Computed values

We ran PBEsol on Ba4CaO5 (space group I4/m) and found that its elastic Debye temperature is 322.9 K. We ran PBEsol on TaW2MoP4 (space group Amm2, orthorhombic) and found that its elastic Debye temperature is 491.4 K. When SnSeO (space group P31) is calculated with PBEsol, the elastic Debye temperature is 162.7 K. When Hf2WSb (space group P4/mmm, tetragonal) is calculated with PBEsol, the elastic Debye temperature is 264.7 K. We ran PBEsol on Cu2MgSiO4 (space group C2/m) and found that its elastic Debye temperature is 590.2 K. Experiment gives NbC (Fm-3m) a Debye temperature of 790 K (calorimetric, T³ term of the low-temperature heat capacity). When NbC (space group Immm, orthorhombic) is calculated with PBEsol (remark: doubtful: the cell isn't fully relaxed), the elastic Debye temperature is 764.4 K. When LiCa2AsO (space group P4/mmm, tetragonal) is calculated with PBEsol, the elastic Debye temperature is 507.1 K. When RbNaCdO2 (space group C2/m, monoclinic) is calculated with PBEsol, the elastic Debye temperature is 192.9 K. We ran PBEsol on Na2CdSe2 (space group P3m1, trigonal) and found that its elastic Debye temperature is 208.8 K. When γ-TiAl (space group P4/mmm, tetragonal) is calculated with r2SCAN, the elastic Debye temperature is 586.9 K. When CsZnSb (space group P-6m2, hexagonal) is calculated with PBEsol, the elastic Debye temperature is 187.4 K. When ordered In0.5Ga0.5As (space group P3m1, trigonal) ((1+1) SL) is calculated with MACE-MPA-0+D3(BJ) (machine-learned potential), the elastic Debye temperature is 241.7 K.